1. Hf$_3$GeN$_2$ (space group No. 194): DFT-r2SCAN calculated band gap with spin-orbit coupling 0.00 eV
2. CoRuSe$_4$ (space group No. 14): r2SCAN+SOC orbital moments (spins along b, Co) 0.050 μB
3. SrCoMnN2 (space group P-1): DFT-r2SCAN density 5.68 g/cm³, cohesive energy 4.40 eV/atom, states at Fermi level 0.19 per eV per atom
4. InAl3AsSb3 (space group R3m), on the lattice of GaAl3AsSb3: evGW@r2SCAN calculated band gap 0.81 eV
5. Al$_2$SiS (space group No. 122), temperature: 600 K: DFT-r2SCAN frequency below which heat is carried in 100 nm grains (50%) 100 cm-1, frequency below which heat is carried in 100 nm grains (90%) 211 cm-1
6. TiCoAl (space group I4mm), neutral Ti vacancy, 27-atom cell, from the pure elements: r2SCAN+rVV10 formation energy 2.39 eV
7. BaVF6 (space group R-3m): DFT-PBEsol lowest optical phonon at the zone centre (negative if imaginary) 19.66 cm⁻¹
8. GdNbO$_4$ (gadolinium niobate) (space group No. 15), Au$_{Nb}$, substitution level 1/4: DFT-PBEsol substitution energy 11.41 eV
9. Ir/a-ZrO$_2$ interface: r2SCAN with HSE06 band edges (remark: a learned potential made the glass; doubtful) hole barrier 3.106 eV
10. Rb$_3$O (space group No. 193): r2SCAN+rVV10 volume 53.1 Å³/atom
11. Sr$_3$WN$_4$ (space group No. 31), electrons: r2SCAN+SOC Seebeck coefficient at 900 K (doping 1e+18 per cm³) -658 μV/K, Seebeck coefficient at 900 K (doping 1e+19 per cm³) -461 μV/K, Seebeck coefficient at 900 K (doping 1e+20 per cm³) -266 μV/K, Seebeck coefficient at 900 K (doping 1e+21 per cm³) -108 μV/K
12. RhVSe4 (space group Cm): r2SCAN+rVV10 formation energy -0.68 eV/atom
13. Sr$_2$HfS$_4$ (space group No. 139): DFT-PBEsol elastic Debye temperature 300.4 K
14. MgRh$_2$, (10-10) film, ca. 13 Å thick, outermost magnesium exchanged for cadmium: DFT-HSE06 density of states within about 0.2 eV of the Fermi level 0.492 states/eV per atom
15. La2S3 (space group Pnma), F on S's site, site 4c at 0.01 0.25 0.39, in the growth that favours it most: r2SCAN+rVV10 with HSE06 band edges formation energy with Fermi level in mid gap -0.41 eV
16. CsNa$_2$YCl$_6$ (space group No. 146): r2SCAN+D3(BJ)-ATM static dielectric constant 5.9
17. F-43m CuCl(100) on F-43m ZnS(100), fit 2: r2SCAN+rVV10 with HSE06 band edges (remark: this method missed its lab check) valence offset (film less substrate) 0.88 eV, conduction offset (film less substrate) -0.16 eV
18. ScSbS$_3$ (space group No. 11): r2SCAN+SOC (remark: The undoped crystal's own electrons and holes change the coefficient by 10 μV/K or more up to 10¹⁸ per cm³ at 900 K, and the second set's often at heavier doping and lower temperature too. Those values hang on the gap, and on giving electrons and holes the same relaxation time. r2SCAN usually makes a gap too narrow. HSE06 gives these bands a gap of 1.31 eV) undoped Seebeck coefficient (best conducting, 600 K) -431 μV/K, undoped Seebeck coefficient (best conducting, 900 K) -264 μV/K, undoped Seebeck coefficient (second, 600 K) 538 μV/K, undoped Seebeck coefficient (second, 900 K) 395 μV/K, undoped Seebeck coefficient (third, 600 K) 644 μV/K, undoped Seebeck coefficient (third, 900 K) 466 μV/K
19. hexagonal CsCdCl3 (space group P63/mmc): DFT-HSE06 calculated least direct gap 4.00 eV, calculated band gap with spin-orbit coupling 3.97 eV [lab value: optical gap 4.75 eV (optical absorption)]
20. beta-Si3N4 (space group P63/m), B on Si's site next to Hf on Si's site: DFT-HSE06 (remark: some electrons of B_Si–Hf_Si(-3) may be the host's own; shallow levels aren't counted) lowest stable charge -3 e
21. Y$_5$Ir$_2$Zn (space group No. 140): DFT-r2SCAN elastic constant (C11) 95.1 GPa, elastic constant (C12) 61.6 GPa, elastic constant (C13) 50.7 GPa, elastic constant (C33) 77.0 GPa, elastic constant (C44) 26.9 GPa, elastic constant (C66) 33.6 GPa
22. Co$_2$FePdSe$_6$ (space group No. 146): DFT-r2SCAN mean spins with what they induce (Fe) 2.21 μB
23. Ba$_3$SrZn$_2$W$_2$O$_{12}$ (space group No. 160), H$_{i}$: r2SCAN with HSE06 band edges (remark: further charges may be stable) unpaired electrons (charge +1) 0.00, unpaired electrons (charge 0) 1
24. BiGeTe3 (space group P-31m): r2SCAN+rVV10 electron effective mass 0.20 m_e